DFT results

RhAsS in Pca21 (at 600 K) was studied in DFT (r2SCAN), where its median mean free path (MFP) of heat-conducting phonons equals 60 nm, its median group velocity of heat-carrying phonons equals 3.4 km/s and its median relaxation time of heat-carrying phonons equals 16 ps.
Within DFT (r2SCAN), Cu3Al in Immm is found to have a shear modulus μ of 42.5 GPa, a Young's modulus of elasticity of 117 GPa, a Poisson's ratio σ of 0.37, a crystallographic density Dx of 7.50 g/cm³, a bulk modulus B of 151 GPa and a universal anisotropy index A^U of 11. Experiment gives Cu3Al (bcc, Im-3m) a Young's modulus of 81.4 GPa (polycrystal, 873 K).
Np2 O9 Rb3 Sr1 in P3m1 was studied in r2SCAN+U, where its avg. Bader vol. (Rb) equals 23.6 Å³, its avg. Bader vol. (Sr) equals 16.6 Å³, its avg. Bader vol. (Np) equals 13.8 Å³ and its avg. Bader vol. (O) equals 15.4 Å³.
Within r2SCAN+rVV10, ZrS2 (zirconium disulphide) in P6_3mc is found to have a computed band gap of 1.29 eV. When ZrS2 (1T octahedral layered, P-3m1) is measured, the band gap is 1.68 eV.
Within r2SCAN+U, Cu1 O6 Pt1 Te1 in C2/c is found to have a formation energy relative to the convex hull of 23 meV per atom, a crystallographic density Dx of 7.90 g/cm³ and a ΔEf with SOC of -0.904 eV per atom.
Within DFT (r2SCAN), Ga3 Ge2 Rh1 Zr3 in P-62m is found to have an EFG tensor eigenvalue Vzz for Ga of -7.64 ×10²¹ V/m², an asymmetry parameter of the electric field gradient at Ga of 0.16, a Ga quadrupolar coupling constant CQ (absolute value) of 31.6 MHz, a maximum gallium nuclear quadrupole resonance (NQR) frequency of 15.9 MHz, an EFG tensor eigenvalue Vzz for Ge of -9.46 ×10²¹ V/m² and an asymmetry parameter of the electric field gradient at Ge of 0.00.
Sc4 Zr5 in I4/mmm was studied in DFT (r2SCAN), where its interband ε2 at 3 eV equals 14 and its interband ε2 at 5 eV equals 6.0.
B2 Cu2 S3 Se1 in Pc was studied in mBJ, where its median of the optical transition energies equals 6.349 eV.